DFT results

With r²SCAN, we obtain for gallium titanium nitride (GaTi8N4) (#87) a bulk modulus B of 181 GPa. Calculations on Pd7InP2 (I4/mmm) with r²SCAN yield a bulk modulus B of 168 GPa. Calculations on Y3InO (I4/mmm) with r²SCAN yield a bulk modulus B of 73 GPa. Calculations on the Sr-Bi compound Sr2Bi3 (#71) with GGA-PBEsol yield a bulk modulus B of 38 GPa. With r²SCAN, we obtain for europium gallium oxide (Eu3GaO) (#11) a bulk modulus B of 47 GPa. With MACE-MPA-0 (machine-learned potential), we obtain for Pb3Sn3SeTe5 (P2/m) a bulk modulus B of 38 GPa. With PET-OMAD-S (machine-learned potential), we obtain for lanthanum gold zinc silicide (La2AuZnSi2) (#187) a bulk modulus B of 84 GPa. With r²SCAN, we obtain for Sr4NF5 (#71) a bulk modulus B of 61 GPa. With r²SCAN, we obtain for lanthanum aluminum germanide (La3Al4Ge2) (#12) a bulk modulus B of 72 GPa. With r²SCAN+rVV10, we obtain for CaSc4Se4I2 (#164) a bulk modulus B of 45 GPa. With r²SCAN, we obtain for the Pd-Cu-In-Sn compound Pd4Cu3InSn (#8) a bulk modulus B of 153 GPa. Calculations on LaF3 (lanthanum(III) fluoride) (#59) with r²SCAN yield a bulk modulus B of 81 GPa. In the lab, LaF3 (phase not stated) shows a bulk modulus of 160.5 GPa (high-pressure phase). With r²SCAN+rVV10, we obtain for C3H10N10O (#2) a bulk modulus B of 18 GPa. With r²SCAN, we obtain for strontium palladium antimonide (SrPd4Sb2) (#136) a bulk modulus B of 107 GPa. With r²SCAN, we obtain for CaIrO3 (calcium iridate) (#63) a bulk modulus B of 180 GPa. In experiments on it, the bulk modulus is 181 GPa (single crystal, single-crystal compression to 8 GPa). Calculations on BaAsSe2F (#2) with r²SCAN+rVV10 yield a bulk modulus B of 24 GPa. With rev-vdW-DF2, we obtain for alpha-stannous selenide a bulk modulus B of 30 GPa. When it is measured, the bulk modulus is 39.8 GPa (GeS-type orthorhombic (Phase I), powder, 300 K, EOS fit to synchrotron XRD P-V data). With r²SCAN, we obtain for the Sr-Ag-Al compound SrAg10Al2 (#71) a bulk modulus B of 86 GPa. With r²SCAN+rVV10, we obtain for BaGeSiS4 (#11) a bulk modulus B of 30 GPa. Calculations on barium thulium telluride (BaTm2Te4) (#62) with r²SCAN+rVV10 yield a bulk modulus B of 46 GPa. With r²SCAN, we obtain for zirconium niobium carbide (ZrNb2C2) (#166) a bulk modulus B of 227 GPa. Calculations on the Y-Pd-Pt-Ga compound Y2PdPt3Ga4 (#115) with r²SCAN yield a bulk modulus B of 135 GPa. Calculations on Zn2InSbO6 (#146) with r²SCAN yield a bulk modulus B of 184 GPa. With r²SCAN, we obtain for LaMg4Ni (Pmma) a bulk modulus B of 47 GPa.